DFT results

crystal & symmetry & system & method & remark & result & experiment \\
\hline
NaBa4B3N6 & Im-3m & - & r2SCAN shifted to the HSE06 gap & - & refractive index at long wavelengths 2.00; electronic permittivity 4.01; refractive index at 589 nm 2.06; Abbe number 22; onset of direct absorption at 1 per μm 3.77 eV; calculated onset above band gap 0.56 eV & - \\
beta-ZrMo₂O₈(110) & - & outermost layer O, subsurface a half layer of Mo, O, O, 2 O and MoO & DFT-r2SCAN & - & outer atoms move out from slab middle (O) -0.54 Å & - \\
ordered Mg₀.₂₅Hg₀.₅Cd₀.₂₅Te & I4̄2m & paired Hg-on-Mg and Mg-on-Hg antisites, charge: 0 & r2SCAN+rVV10 & - & energy to exchange two nearby atoms -0.04 eV & - \\
Bi₂CuScS₅ & Cmc2₁ & n-type carriers & HSE06 with spin–orbit coupling & - & highest power factor over relaxation time (300 K) 8.4 ×10¹⁰ W/(m K² s); highest power factor over relaxation time (600 K) 20 ×10¹⁰ W/(m K² s); highest power factor over relaxation time (900 K) 26 ×10¹⁰ W/(m K² s) & - \\
SnSO₄ & P1̄ & n-type carriers & HSE06 with spin–orbit coupling & - & highest power factor over relaxation time (300 K) 7.5 ×10¹⁰ W/(m K² s); highest power factor over relaxation time (600 K) 24 ×10¹⁰ W/(m K² s); highest power factor over relaxation time (900 K) 41 ×10¹⁰ W/(m K² s) & - \\
SrTi₀.₇₅Sn₀.₂₅O₃–LaGaO₃ heterointerface grown on SrTiO₃(001) & - & - & a dielectric-dependent hybrid with spin–orbit coupling & - & hole barrier from the first layer into the second 0.0226 eV; calculated first layer's gap 3.81 eV; calculated second layer's gap 5.78 eV & - \\
Cs4OsH6 & Im-3m & - & r2SCAN+rVV10 & - & energy of formation -0.16 eV/atom & - \\
fcc Pt(110)/2H-AgAlO₂(101̄0) junction & - & - & r2SCAN+rVV10 & - & shortest distance across 2.11 Å; interface dipole 0.575 eV & - \\
Cmcm ScSi(010) on Fddd Sc2Te3(001) & - & - & r2SCAN+rVV10 & this method failed a lab check: work of separation & work of separation 0.93 J/m² & - \\
Ir3PdAl4 & P4/mmm & - & DFT-r2SCAN & - & reflectance (450 nm) 36 %; reflectance (550 nm) 42 %; reflectance (633 nm) 49 %; reflectance (650 nm) 51 % & - \\
Ba₄LaZr₃O₁₂ & Im3̄m & - & DFT-r2SCAN & - & colour CIELAB (L*) 36; colour CIELAB (a*) -3; colour CIELAB (b*) -5; colour CIELAB (C*) 6 & - \\
Cu2ZnSiTe2Se2 & Fmm2 & holes & r2SCAN with spin–orbit coupling & The undoped crystal's own electrons and holes change the coefficient by 10 μV/K or more up to 10¹⁹ per cm³ at 600 K and up to 10¹⁹ at 900 K, and the second set's often at heavier doping and lower temperature too. Those values, of which some even have their sign reversed, hang on the gap, and on giving electrons and holes the same relaxation time. r2SCAN usually makes a gap too narrow. HSE06 gives these bands a gap of 0.85 eV & Seebeck coefficient at 900 K (doping 1e+18 per cm³) -55 μV/K; Seebeck coefficient at 900 K (doping 1e+19 per cm³) 132 μV/K; Seebeck coefficient at 900 K (doping 1e+20 per cm³) 278 μV/K; Seebeck coefficient at 900 K (doping 1e+21 per cm³) 134 μV/K & - \\
SmPdIn & P6̄2m & - & DFT-r2SCAN & - & plasma energy 3.5 eV; root mean square Fermi speed 0.29 ×10⁶ m/s; states of both spins at Fermi level 1.29 per eV per atom; electron phonon coupling lambda 1.10; transport electron phonon coupling 0.94; phonon energy below which half of the transport coupling lies 11 meV & - \\
NaI·2H₂O & P1̄ & - & r2SCAN+rVV10 & - & quadrupole coupling size (I) 67.5 MHz; highest NQR line (I) 19.0 MHz & - \\
SrMgP₃O₂N₅(101̄) & P2₁/c & outermost layer P, subsurface 2 N, O, SrMgN, P₂O, 2 N, 2 N, P₂O, SrMgN, O, 2 N, P, P, 2 N, O, SrMgN and P₂O & DFT-r2SCAN & - & surface energy 1.91 J/m2 & - \\
zircon (ZrSiO₄) & - & oxygen interstitial (Oᵢ) & r2SCAN with HSE06 band edges & further charges may be stable & transition level above valence band (+2/+1) 0.23 eV; transition level below conduction band (+2/+1) 6.21 eV; transition level above valence band (+1/0) 0.97 eV; transition level below conduction band (+1/0) 5.47 eV; transition level above valence band (0/-2) 3.08 eV; transition level below conduction band (0/-2) 3.37 eV & - \\
Sc₂TiNbGe₂ & P4̄m2 & - & MACE-MPA-0 (machine-learned potential) & without LO-TO splitting & top optical phonon 256 cm-1 & - \\
Ba2La4As3N2 & I4/mmm & - & r2SCAN+SOC & - & density of states within about 0.4 eV of the Fermi level 0.255 states/eV per atom & - \\
Zr5CdPb3 & P63/mcm & - & DFT-r2SCAN & - & density of states within about 0.4 eV of the Fermi level 0.726 states/eV per atom & - \\
BaGdCo₂O₅ & P4/mmm & - & DFT-r2SCAN & - & density 7.17 g/cm³; energy above competing phases 23 meV/atom; cohesive energy 5.62 eV/atom; states at Fermi level 0.30 per eV per atom & - \\
GaB₂NP₂ & P3m1 & - & DFT-PBEsol & - & elastic constant C13 55.14 GPa; elastic constant C33 405.5 GPa; elastic constant C44 108.2 GPa; Poisson's ratio (Hill average) 0.186; Vickers hardness (empirical estimate) 20.00 GPa; longitudinal speed of sound in a polycrystal 9.312 km/s & - \\
Sc4MnGe8 & Pmm2 & - & DFT-r2SCAN & - & energy of formation -0.49 eV/atom & - \\
NiAs-type RhTe & - & - & DFT-r2SCAN & - & volume 20.0 Å³/atom & volume = 19.51 Å³/atom (diffraction) \\
Sr₂Cu₂HfS₅ & C2/m & 300 K & DFT-r2SCAN & - & median speed (heat carriers along the worst direction) 1.6 km/s; median lifetime (heat carriers along the worst direction) 11 ps & - \\